Simulation summary

Compound	Symmetry	Case	Method	Estimated energy of Ce³⁺'s 5d-4f emission [eV]
LiSrGaN2	C2/m, No. 12	site: Sr1	an estimate of Ce³⁺'s light (r²SCAN+U ΔSCF and a learned potential's force constants, scaled to measurement)	2.48
ordered BaGe2.5Si1.5O9	P-6, No. 174	-	an estimate of Ce³⁺'s light (r²SCAN+U ΔSCF and a learned potential's force constants, scaled to measurement)	3.35